Computed values

Calculations on orthorhombic MnAl6 with r2SCAN yield a 300 K volume of 15.46 Å3/atom, a ρ(300 K) of 3.33 g cm⁻³, a B_static of 90 GPa, a bulk modulus (0 K) of 88 GPa, a bulk modulus (300 K) of 85 GPa and a C_p(300 K) of 159.6 J/(mol K). In experiments on it, the density is 3.3065 g/cm³ (single crystal, contains slight Zn, Zn0.03Mn0.96Al6, X-ray density). Calculations on CaSc2O4 (space group Pnma) with r2SCAN yield a 300 K volume of 11.89 Å3/atom, a ρ(300 K) of 3.87 g cm⁻³, a B_static of 156 GPa, a bulk modulus (0 K) of 152 GPa, a bulk modulus (300 K) of 150 GPa and a C_p(300 K) of 140.0 J/(mol K). In the lab, it shows a volume of 11.80 Å³/atom (diffraction) and a density of 3.89 g/cm³. Calculations on CuAu-ordered Ga0.5Al0.5As (space group P-4m2) with r2SCAN yield a 300 K volume of 22.97 Å3/atom, a ρ(300 K) of 4.46 g cm⁻³, a B_static of 74 GPa, a bulk modulus (0 K) of 73 GPa, a bulk modulus (300 K) of 72 GPa and a C_p(300 K) of 45.4 J/(mol K). Calculations on RuO2 (space group P42/mnm) with r2SCAN yield a 300 K volume of 10.57 Å3/atom, a ρ(300 K) of 6.97 g cm⁻³, a B_static of 258 GPa, a bulk modulus (0 K) of 252 GPa, a bulk modulus (300 K) of 250 GPa and a C_p(300 K) of 55.8 J/(mol K). When it is measured, the volume is 10.45 Å³/atom (diffraction), the density is 7.05 g/cm³, the bulk modulus is 270 GPa (rutile, isothermal) and the heat capacity is 56.52 J/(mol K) (298 K). Calculations on hexagonal La2O3 (space group P-3m1) with r2SCAN yield a 300 K volume of 16.67 Å3/atom, a ρ(300 K) of 6.49 g cm⁻³, a B_static of 116 GPa, a bulk modulus (0 K) of 114 GPa, a bulk modulus (300 K) of 111 GPa and a C_p(300 K) of 111.0 J/(mol K). In the lab, it shows a density of 6.51 g/cm³ (approximate), a bulk modulus of 113 GPa (A-type hexagonal) and a heat capacity of 108.8 J/(mol K) (298.15 K, evaluated compilation). In the lab, La2O3 (Ia-3) shows a volume of 18.62 Å³/atom (diffraction). Calculations on zincblende BN with r2SCAN yield a 300 K volume of 5.95 Å3/atom, a ρ(300 K) of 3.46 g cm⁻³, a B_static of 392 GPa, a bulk modulus (0 K) of 378 GPa, a bulk modulus (300 K) of 378 GPa and a C_p(300 K) of 16.2 J/(mol K). Experimentally, it has a volume of 5.91 Å³/atom (diffraction), a density of 3.45 g/cm³ (zincblende, 298 K), a bulk modulus of 400 GPa (zinc blende, Brillouin scattering) and a heat capacity of 16.6 J/(mol K) (cubic (β)). Calculations on GaAl3P4 (space group P-43m) with r2SCAN yield a 300 K volume of 20.63 Å3/atom, a ρ(300 K) of 2.76 g cm⁻³, a B_static of 90 GPa, a bulk modulus (0 K) of 88 GPa, a bulk modulus (300 K) of 88 GPa and a C_p(300 K) of 167.2 J/(mol K). With r2SCAN, we obtain for perovskite YScO3 a 300 K volume of 12.38 Å3/atom, a ρ(300 K) of 4.88 g cm⁻³, a B_static of 176 GPa, a bulk modulus (0 K) of 172 GPa, a bulk modulus (300 K) of 170 GPa and a C_p(300 K) of 99.5 J/(mol K). Experiment gives it a density of 4.931 g/cm³ (perovskite, from unit-cell volume).